DFT results

We ran r2SCAN with HSE06 band edges on a H(i) center in monoclinic wolframite ScNbO4 (remark: further charges may be stable) and found that its FWHM at room temperature of the luminescence from hole capture by a centre of charge 0 is 0.66 eV.
When L10 VRh is calculated with r2SCAN, the lattice parameter along the a axis is 2.715 Å and the c-axis lattice parameter is 3.634 Å. Measurements on it find a = 2.749, c = 3.595 Å (diffraction).
When a F(O) center in low cordierite Mg2Al4Si5O18 (Wyckoff 8l, (x, y, z) = (0.25, 0.54, 0), allowed chemical potentials minimizing the defect's ΔHf) is calculated with r2SCAN with HSE06 band edges, the ΔHf (EF = E_VBM + Eg/2) is 0.78 eV.
We ran MACE-MPA-0 (machine-learned potential) on a v(Mo)^0 center (site 2 of 3) in Mo3VS6Se2 (P3m1, #156) (36-atom supercell, referenced to the pure elements) (remark: doubtful: it includes the strain energy of another functional's geometry) and found that its defect formation energy is 4.55 eV.
When Mg2ZnIn (P4/mmm) is calculated with r2SCAN, the NN Mg–In separation is 3.04 Å and the NN Mg–Zn separation is 3.04 Å.
We ran r2SCAN+rVV10 on Sr6TeSe5 (C2/m, #12) and found that its B0 is 45 GPa.
We ran r2SCAN+rVV10 on ordered MoTe0.5Se0.5S (P3m1, #156) and found that its real part of the relative permittivity at 633 nm is 18 and its ε″(633 nm) is 8.9.
We ran r2SCAN on PtSe (P42/mmc) and found that its square root of the per-axis mean-square displacement (MSD) of Pt at 298 K is 0.084 Å and its square root of the per-axis mean-square displacement (MSD) of Se at 298 K is 0.079 Å.
When HfZr2GeC4 (P3m1) is calculated with PET-OMAD-S (machine-learned potential), the frequency of the lowest Γ-point optical mode (negative values denote imaginary frequencies) is 51.96 cm⁻¹, the average lattice thermal conductivity at room temperature is 29.95 W/(m K), the κL perpendicular to c at room temperature is 37.73 W/(m K), the c-axis lattice thermal conductivity at room temperature is 14.41 W/(m K) and the mean κ_lat of the monoisotopic crystal at room temperature is 34.37 W/(m K).
When amorphous germanium-tellurium-selenium (40 at.% Ge, 42 at.% Te and 18 at.% Se) is calculated with r2SCAN+rVV10 (remark: a learned potential made the glass; this method failed its lab check; its conductivities tend to be low), the Allen-Feldman thermal conductivity at 600 K is 0.148 W/(m K).
When Sc2NiRh (P4/mmm) is calculated with r2SCAN, the CIELAB lightness is 67, the a* coordinate in CIELAB color space is 13, the CIELAB b* is 7 and the C*ab is 15.
When Ti4TaC4 (C2/m) (spin-orbit: if heavy) is calculated with Eliashberg theory (on r2SCAN's linear response, with PBEsol's spin-orbit correction), the Tc (isotropic Migdal–Eliashberg) is 0.0 K, the r2SCAN superconducting critical temperature from the anisotropic Eliashberg equations with any spin–orbit coupling (SOC) correction applied is 0.0 K, the total EPC strength is 0.23, the Allen-Dynes logarithmic average frequency ωln (r2SCAN, any SOC correction included) is 40.4 meV, the γ (r2SCAN, with SOC correction if any) is 8.03 mJ/(mol K²) and the product λ⟨ω²⟩ of EPC constant and mean square phonon frequency in r2SCAN, with any SOC correction is 605 meV².
When Ti2W (I4/mmm) is calculated with r2SCAN, the calculated electronic band gap Eg with SOC included is 0.00 eV.
When MnN (P4/mmm, #123) is calculated with r2SCAN+U, the theoretical density is 5.19 g/cm³, the decomposition energy ΔEd (compound minus competing phases) is 92 meV atom⁻¹ and the DOS at EF is 0.24 per eV per atom.
We ran r2SCAN+rVV10 on C10H14CdN8O2 (P-1) and found that its elastic modulus c45 is 1.6 GPa, its elastic modulus c46 is -1.4 GPa and its elastic modulus c56 is 3.2 GPa.
We ran r2SCAN on Mg3NbPd4 (P4/mmm, #123) and found that its NN Mg–Pd separation is 2.73 Å and its NN Nb–Pd separation is 2.83 Å.
We ran r2SCAN+U on double perovskite La2CoIrO6 and found that its elastic modulus c46 is 1.4 GPa.
We ran r2SCAN on Pd6BiSb (P4/mmm, #123) and found that its CIELAB lightness is 84, its a* coordinate in CIELAB color space is 1, its CIELAB b* is 2 and its C*ab is 3.
When CdZn4O5 (C2/m) is calculated with PBEsol, the E_form is -1.27 eV/atom.
When BiGaSeO6 (P-31c, #163) is calculated with r2SCAN, the B0 is 159 GPa.
When ThFe6Ni6 (P4/nmm, #129) is calculated with r2SCAN, the net spin moment is 1.53 μB per atom.
We ran r2SCAN on Ba2Ga3Al4Sn (P-4m2) and found that its absorption cross section per unit volume of a small sphere in water from 400 to 700 nm is 11 μm²/μm³ and its absorption cross section per unit volume of a small sphere in water from 700 to 1350 nm is 4.3 μm²/μm³.
We ran HSE06 on Ta2VO3(AsO4)3 (Cc, #9) and found that its calculated electronic band gap Eg with SOC included is 3.53 eV.
When Li15Ta16O48 (R3, #146) is calculated with r2SCAN, the NN Ta–O separation is 1.89 Å and the NN Li–O separation is 2.01 Å.
When K4ZnBi2 (R-3m, #166) (temperature: 300) is calculated with r2SCAN+rVV10, the phonon thermal conductivity κph in the direction where it is highest, from the Boltzmann equation with r2SCAN at room temperature is 0.83 W/(m K), the r2SCAN-BTE orientationally averaged lattice thermal conductivity at room temperature in the isotopically pure limit is 0.81 W/(m K), the r2SCAN BTE 4ph share of heat-carrying phonon scattering at room temperature is 13.4 %, the mean free path above which phonons carry half of the heat at room temperature (Boltzmann transport, r²SCAN) is 15.1 nm, the κL along a at room temperature (BTE, r2SCAN) is 0.83 W/(m K) and the κL along b at room temperature (r2SCAN, phonon BTE) is 0.83 W/(m K).
When Cd5Hg3S8 (P3m1) (P3m1 order with 38% unlike pairs) is calculated with PBEsol, the median optical transition energy is 4.240 eV and the E_rel (reference: P3m1 ordering, 25% unlike pairs) is 0.322 meV atom⁻¹.
We ran HSE06 with spin–orbit coupling on p-type conduction in RbNa2BO3 (Pmmn, #59) and found that its Seebeck coefficient (1e+18 cm⁻³ doping, 600 K) is 747 μV K⁻¹, its Seebeck coefficient (1e+19 cm⁻³ doping, 600 K) is 549 μV K⁻¹, its Seebeck coefficient (1e+20 cm⁻³ doping, 600 K) is 352 μV K⁻¹ and its Seebeck coefficient (1e+21 cm⁻³ doping, 600 K) is 169 μV K⁻¹.
When Ac2MgIn (Fm-3m, #225) is calculated with PBEsol, the B0 is 40 GPa.
When Cu5Zn4Sn (P4/mmm) is calculated with HSE06, the D(E) averaged from about 0.2 eV below to about 0.2 eV above EF is 0.223 states/eV per atom.
When Ti5Co (Cmmm) is calculated with PBEsol, the V/N is 15.1 Å^3/atom.
When ordered Ba0.8Ca0.2ZrO3 (P4/m, #83) is calculated with r2SCAN with spin–orbit coupling, the SOC-corrected r2SCAN band gap is 3.73 eV.
When Fr2PuF6 (P-3m1, #164) is calculated with r2SCAN+U, the energy above the convex hull is 0.0 meV atom⁻¹ and the theoretical density is 6.78 g/cm³.